{"compound": "rhombohedral KScO₂", "space_group": "R3̄m, No. 166", "system": "substitutional Pm on the Sc site, in the growth environment that most promotes this defect", "method": "r2SCAN with HSE06 band edges", "defect formation energy of the 0 charge state for E_F at the valence band edge [eV]": 0.81}
{"compound": "trigonal Se", "space_group": "P3121", "system": "+1% uniaxial strain along [0001]", "method": "r2SCAN+rVV10", "volume [Å³ per atom]": 27, "experiment": "unstrained Se (P3121): volume = 27.26 Å³/atom (diffraction)"}
{"compound": "orthorhombic PtZn₂", "space_group": "Cmcm, No. 63", "method": "DFT (r2SCAN)", "Drude plasma energy ħΩ_p [eV]": 6.86, "r.m.s. Fermi speed [×10⁵ m/s]": 10.7, "ρ·λ [×10⁻¹⁶ Ω m²]": 11.5, "smallest intraband plasma frequency [eV]": 5.57, "highest plasma frequency ω_p in any direction [eV]": 8.45, "ρλ along the most favorable axis [×10⁻¹⁶ Ω m²]": 7.82}
{"compound": "tetragonal CaRuO₄", "space_group": "I4₁/a, No. 88", "method": "MACE-MPA-0 (machine-learned potential)", "lowest ω_opt(Γ) (< 0 if imaginary) [cm⁻¹]": 74.34}
{"compound": "orthorhombic SrPdO₂", "space_group": "Cmme, No. 67", "method": "DFT (r2SCAN)", "CIE 1976 lightness": 48, "CIELAB red-green coordinate a*": 8, "yellowness (b*)": -3, "CIE 1976 a,b chroma": 9}
{"compound": "Pt2Mo-type VNi2", "space_group": "Immm", "system": "+2.4% biaxial strain in the (001) plane", "method": "DFT (r2SCAN)", "DOS near E_F (about ±0.2 eV) [states/eV per atom]": 0.900, "mean magnitude of the group velocity on the Fermi surface [10⁵ m/s]": 3.393, "mean biaxial stress (tension positive) [GPa]": 9.705}
{"compound": "tetragonal AgAlGeS₄", "space_group": "I4̄, No. 82", "method": "DFT (r2SCAN)", "largest thickness-shear coupling k² [%]": 2.0, "max. e31,f (clamped film) [C/m²]": 0.24, "maximum energy harvesting figure of merit [GPa]": 0.86}
{"compound": "monoclinic AgMnTiSe₄", "space_group": "C2/m, No. 12", "system": "in the unit cell of AgMnTiS₄", "method": "DFT (PBEsol)", "mean nearest-neighbour (NN) spacing [Å]": 2.382, "mean bond length between the Se site and its 4 nearest neighbours [Å]": 2.405}